{"formula": "FeNi2Zn", "sg": "P4/mmm", "xc": "r2SCAN", "Fe local moment [μB]": 3.05, "Ni local moment [μB]": 0.53, "Zn local moment [μB]": -0.03}
{"formula": "UPdAs2", "sg": "P4/nmm", "xc": "r2SCAN", "U local moment [μB]": 1.92, "Pd local moment [μB]": -0.26, "observed": "ordered moment = 1.69 μB (for U, 8.7 K, neutron diffraction)"}
{"formula": "La3AmZr4O14", "sg": "R-3m", "xc": "r2SCAN", "Am local moment [μB]": 5.38}
{"formula": "Gd6OsO12", "sg": "R-3", "xc": "r2SCAN", "Os local moment [μB]": 0.91}
{"formula": "YPuO4", "sg": "P4/mmm", "xc": "r2SCAN", "Pu local moment [μB]": 2.92, "O local moment [μB]": -0.06}
{"formula": "Zr3CoNiIrAl3", "sg": "P-6", "xc": "r2SCAN", "Zr local moment [μB]": -0.05, "Co local moment [μB]": 0.98}
{"formula": "FrNiCoF6", "sg": "Imma", "xc": "r²SCAN+U", "Ni local moment [μB]": -1.71, "Co local moment [μB]": 3.13}
{"formula": "HfFe4Ag", "sg": "F-43m", "xc": "r2SCAN", "Hf local moment [μB]": -0.56, "Fe local moment [μB]": 2.62}
{"formula": "Ni2RhSe4", "sg": "Imma", "xc": "r2SCAN", "Rh local moment [μB]": 0.05}
{"formula": "ScZrCoIr", "sg": "F-43m", "xc": "r2SCAN", "Sc local moment [μB]": -0.13, "Zr local moment [μB]": -0.16, "Co local moment [μB]": 1.55, "Ir local moment [μB]": 0.19}
{"formula": "Cs3CeCu2Br9", "sg": "P-3m1", "xc": "r²SCAN+rVV10", "Ce local moment [μB]": 0.83, "Cu local moment [μB]": 0.25}
{"formula": "FeCo3", "sg": "I4/mmm", "xc": "r2SCAN", "Fe local moment [μB]": 2.87}
{"formula": "Eu2TiF8", "sg": "C2/m", "xc": "r2SCAN", "Eu local moment [μB]": 6.43, "Ti local moment [μB]": 0.55}
{"formula": "Gd2ReB6", "sg": "Pbam", "xc": "r2SCAN", "Re local moment [μB]": -0.16}
{"formula": "Cs2RbCr2Cl7", "sg": "I4/mmm", "xc": "r²SCAN+U+rVV10", "Cr local moment [μB]": 3.55}
{"formula": "La3NpO4Cl4", "sg": "P4mm", "xc": "r2SCAN", "Np local moment [μB]": 3.40}
{"formula": "FeNi", "sg": "Fd-3m", "xc": "r2SCAN", "Fe local moment [μB]": 2.92, "Ni local moment [μB]": 0.77, "observed": "Fe0.5Ni0.5 (alloy, Fm-3m): ordered moment = 2.54 μB (single crystal, for Fe, 300 K, disordered, neutron scattering), ordered moment = 0.78 μB (single crystal, for Ni, 300 K, disordered, neutron scattering)"}
{"formula": "FeNi2", "sg": "Pnma", "xc": "r2SCAN", "Fe local moment [μB]": 3.12}
{"formula": "LaFe4Sn6", "sg": "I-42m", "xc": "r2SCAN", "La local moment [μB]": -0.06, "Fe local moment [μB]": 2.62}
{"formula": "Cs2Ca2NpO6", "sg": "C2/m", "xc": "r²SCAN+U", "Np local moment [μB]": 1.08}
{"formula": "CuGeF6", "sg": "P21/c", "xc": "r2SCAN", "Cu local moment [μB]": 0.80}
{"formula": "Co2MnSn", "sg": "Fm-3m", "xc": "r2SCAN", "Co local moment [μB]": 1.06, "Mn local moment [μB]": 3.40, "Sn local moment [μB]": -0.06, "observed": "ordered moment = 0.75 μB (L2_1, for Co), ordered moment = 3.6 μB (L2_1, for Mn)"}
{"formula": "Ti4MoCo5", "sg": "P4/mmm", "xc": "r2SCAN", "Mo local moment [μB]": 0.53}
{"formula": "MnFe3Cr2(PO4)6", "sg": "P1", "xc": "r²SCAN+U", "Mn local moment [μB]": -3.28}